Calculated properties

We ran r²SCAN on triclinic AlGe in P$\bar{1}$ and found that its formation energy is 0.05 eV/atom.
We ran r²SCAN on monoclinic LaMg$_3$N$_3$ in C2/m and found that its formation energy is -1.06 eV/atom.
We ran PBEsol on monoclinic Mg$_2$Zn$_2$Cd$_2$S$_4$TeSe in Cm (1/1 superlattice) and found that its formation energy is -0.83 eV/atom.
We ran r²SCAN on Y5RhSe4 in I4/mmm and found that its formation energy is -1.77 eV/atom.
We ran PBEsol on CuHgInTe3 in Cm and found that its formation energy is -0.19 eV/atom.
When tetragonal YAu$_2$ in I4/mmm is calculated with BLYP, the formation energy is -0.99 eV/atom. In experiments on it, the formation enthalpy is -253.8 kJ/mol (high-temperature direct synthesis calorimetry).
We ran r2SCAN+U on triclinic V$_5$O$_9$ in P1 and found that its formation energy is -2.50 eV/atom. Measurements on V5O9 (P-1) find a formation enthalpy of -3380.4 kJ/mol (298 K).
When monoclinic AcBiAs$_2$ in Pm is calculated with r2SCAN+rVV10, the formation energy is -0.86 eV/atom.
When monoclinic LaIrPdSn$_2$ in P2$_1$/m is calculated with r²SCAN, the formation energy is -0.79 eV/atom.
When PbFCl-type CaHCl is calculated with r2SCAN+rVV10, the formation energy is -1.81 eV/atom. Experimentally, it has a formation enthalpy of -504.2 kJ/mol (at 298 K).
When trigonal PaSc$_2$Os$_3$ in P$\bar{3}$m1 is calculated with r²SCAN, the formation energy is -0.50 eV/atom.
We ran r²SCAN on tetragonal Ca$_2$MgAl in P4/mmm and found that its formation energy is -0.15 eV/atom.
When monoclinic HfSc$_5$Ru$_8$In$_2$ in P2/m is calculated with r²SCAN, the formation energy is -0.52 eV/atom.
We ran mBEEF on tetragonal BaCaP in P4/nmm and found that its formation energy is -0.87 eV/atom.
We ran PBEsol on LiNbSe3 in R-3 and found that its formation energy is -0.81 eV/atom.
When orthorhombic Ca$_3$YLu$_2$Ir$_6$ in Cmmm is calculated with r2SCAN+rVV10, the formation energy is -0.56 eV/atom.